According to r²SCAN + spin-orbit coupling, free holes in tetragonal beryllium oxide (BeO) (P4_2/mnm) has a Seebeck coefficient at 300 K and a carrier concentration of 1e+18 cm⁻³ of 644 μV K⁻¹, a Seebeck coefficient at 300 K and a carrier concentration of 1e+19 cm⁻³ of 446 μV K⁻¹, a Seebeck coefficient at 300 K and a carrier concentration of 1e+20 cm⁻³ of 253 μV K⁻¹ and a Seebeck coefficient at 300 K and a carrier concentration of 1e+21 cm⁻³ of 101 μV K⁻¹. At the DD-r²SCANH with spin-orbit coupling level, Cu2MgSiTe2S2 (C2) shows an Eg^dir − Eg (DD-r2SCANH) of 0.00 eV. According to r²SCAN+U, orthorhombic Ta6U2O19 (Cmcm) (remark: One structure of this formula that might lie lower, U2Ta6O19 (from the Materials Project, space group P6_3/mcm, with 54 atoms in its primitive cell), went uncalculated, so the energy above the hull may be too low) has a formation energy relative to the convex hull of 0.0 meV/atom. At the r²SCAN+rVV10 level, orthorhombic Be2LaB2O6F (Pmn2_1) shows a B0 of 169 GPa. At the DFT-HSE06 level, trigonal Ti2HfS6 (P-31m) shows an ε_inf of 9.74, an index of refraction of 3.12, a birefringence of 1.041, a below-gap reflectance of 0.265 and an electronic part of the polarisability (αel) of 32.5 Å³ per formula unit. At the DFT-r2SCAN level, cubic GaCuBa (P2_13) shows a minimum copper–gallium bond distance d_min of 2.43 Å and a minimum barium–copper bond distance d_min of 3.10 Å. According to r²SCAN+rVV10, tetragonal ordered Hg0.2Zn0.8Te0.2Se0.8 (I-4m2) has an E_form of -0.63 eV/atom. According to r²SCAN+U, monoclinic Co3OF5 (Cm) has an effective electron mass at 10° to the a direction of 23 m₀. According to DFT-r2SCAN, tetragonal Pt2LaSi3 (I4/mmm) has a distance between nearest silicon atoms of 2.34 Å, a minimum platinum–silicon bond distance d_min of 2.42 Å and a minimum lanthanum–silicon bond distance d_min of 3.20 Å. According to DFT-r2SCAN, the (100) facet of hilgenstockite (tetracalcium phosphate) (outermost layer Ca (out of CaO), subsurface Ca, O (out of CaO), 2 O and O) has an E_surf of 0.91 J/m^2. At the r²SCAN+U level, triclinic Rb2Cu3Se4O12 (P-1) shows a computed smallest direct band-gap energy Eg,dir of 2.08 eV. At the DD-RSH-CAM level, a vacancy on the Se sublattice (V_Se) in tetragonal Ga2SbSe4 (P4/nnc) shows a (+2/0) CTL above the VBM of 1.14 eV, a (+2/0) CTL below the CBM of 1.57 eV, a (0/−2) CTL above the VBM of 1.69 eV, a (0/−2) CTL below the CBM of 1.01 eV, a (−2/−3) CTL above the VBM of 2.14 eV and a (−2/−3) CTL below the CBM of 0.56 eV. At the r²SCAN+rVV10 level, monoclinic SnCdSbAs (Cc) shows a density of 5.72 g cm⁻³, a signed distance to the hull of all other phases (positive above) of 9 meV/atom, an energy of cohesion of 2.77 eV/atom and a D(EF) of 0.00 per eV per atom. According to DFT-HSE06, orthorhombic InLaSr2Se5 (Cmc2_1) has a computed smallest direct band-gap energy Eg,dir of 2.14 eV and a computed Eg (with SOC) of 2.05 eV. According to DFT-HSE06, monoclinic HfK2Br2Cl4 (C2/m) has a computed smallest direct band-gap energy Eg,dir of 5.06 eV, a computed Eg (with SOC) of 4.87 eV and a computed spin-orbit-corrected direct band-gap energy of 4.87 eV. At the r²SCAN + spin-orbit coupling level, electron carriers in trigonal V2TiBaO8 (P-3m1) shows a Seebeck coefficient at 300 K and a carrier concentration of 1e+18 cm⁻³ of -596 μV K⁻¹, a Seebeck coefficient at 300 K and a carrier concentration of 1e+19 cm⁻³ of -399 μV K⁻¹, a Seebeck coefficient at 300 K and a carrier concentration of 1e+20 cm⁻³ of -214 μV K⁻¹ and a Seebeck coefficient at 300 K and a carrier concentration of 1e+21 cm⁻³ of -75 μV K⁻¹.